At the r2SCAN level, Ca3HgN [Pm-3m] shows a cell volume per atom of 23.2 Å³ per atom.
According to r2SCAN, Ag2PdCl4 [Cmce] has a cell volume per atom of 23.6 Å³ per atom. In the lab, Ag2PdCl4 (Cmce) shows a volume of 23.43 Å³/atom (diffraction).
According to Stillinger-Weber (force field), CdTe (at 6 GPa) has a cell volume per atom of 29.1 Å³ per atom. In experiments on CdTe (F-43m) at ambient pressure, the volume is 34.01 Å³/atom (diffraction).
According to r2SCAN, Li2AgAuO4 [P42/mnm] has a cell volume per atom of 11.6 Å³ per atom.